We ran r2SCAN meta-GGA on Fe₉Sc₂La [R3̄m, #166] (remark: metallic, and in good metals electrons carry most of the heat) and found that its ratio of bulk modulus to shear modulus is 2.06, its P-wave velocity VP is 5.31 km/s, its transverse acoustic velocity is 2.88 km/s, its mean sound velocity vm is 3.22 km/s, its characteristic Debye temperature Θ is 388 K and its lower limit of lattice thermal conductivity is 1.0 W/m-K.
We ran HSE06 hybrid DFT on Zn₃HgCd₂S₆ [P3m1, #156] (biaxially strained by -1% in the (101̄0) plane) and found that its computed lowest direct bandgap is 1.900 eV.
We ran r2SCAN+U with independent particles and HSE06's gap, where absorption reaches 1 per μm on V₄Nb₂O₉ [P3̄c1, #165] (gap: HSE06, wavelength: 589, thickness: 30) and found that its absorption onset (α = 1 μm⁻¹) is 1.74 eV.
We ran r2SCAN meta-GGA on In₂PdGd [Cmcm, #63] and found that its mean Bader basin volume V_Bader of Gd is 19.4 Å³, its mean Bader basin volume V_Bader of Pd is 23.0 Å³ and its mean Bader basin volume V_Bader of In is 23.4 Å³.
We ran r2SCAN+D4 on ScTbO₃ [Pnma, #62] and found that its lattice parameter along the a axis is 5.714 Å, its b-axis lattice constant is 7.892 Å and its c lattice constant is 5.422 Å. As measured, it has a = 5.73, b = 7.916, c = 5.464 Å (orthorhombic perovskite, Pnma setting, powder X-ray diffraction, on the paper's own axes).
We ran r2SCAN meta-GGA on Cr₂Hf₂C₃ (100) [C2/m, #12] (C termination above Hf and, on the other side, Hf termination above Cr) and found that its average surface energy is 3.02 J m⁻² and its mean direction-averaged surface stress (tensile positive) is -0.5 N/m.
When Pd₄Mg₇Sr₃ [C2/m, #12] is calculated with r2SCAN meta-GGA, the minimum magnesium–palladium bond distance d_min is 2.69 Å and the minimum strontium–palladium bond distance d_min is 3.17 Å.
We ran r2SCAN meta-GGA on Co₃S₄ (100) [Fd3̄m, #227] (a half-occupied layer of Co termination above 2 S) and found that its outward displacement of the outermost Co atoms relative to the slab centre is -1.90 Å.
When YNaSi₂O₆ [C2/c, #15] is calculated with r2SCAN meta-GGA, the heat of formation is -3.16 eV/atom.
When FeMn₂Ge₃ [Cmmm, #65] is calculated with r2SCAN meta-GGA, the electronic DOS in a window of about ±0.4 eV centered on the Fermi energy is 0.436 states/eV per atom, the spin polarisation near the Fermi level is -4.01 % and the maximum site-projected spin moment is 2.503 μ_B.
We ran r2SCAN+U+rVV10 on Cr3Si4O12 [P1] (remark: the magnetic order is undecided) and found that its maximum local magnetic moment is 3.03 μ_B, its magnetisation μ0M is 0.10 T and its FM stabilisation energy against the most favourable competing order is -46 meV per magnetic atom.
We ran r2SCAN shifted to the HSE06 gap on AsPO₅ [C2/c, #15] and found that its long-wavelength limit of the optical refractive index n∞ is 1.78, its high-frequency dielectric constant is 3.16, its real part of the complex refractive index at 589 nm is 1.80, its optical anisotropy Δn in the long-wavelength limit is 0.034, its optical birefringence at 589 nm is 0.036 and its Abbe number (νd) is 51.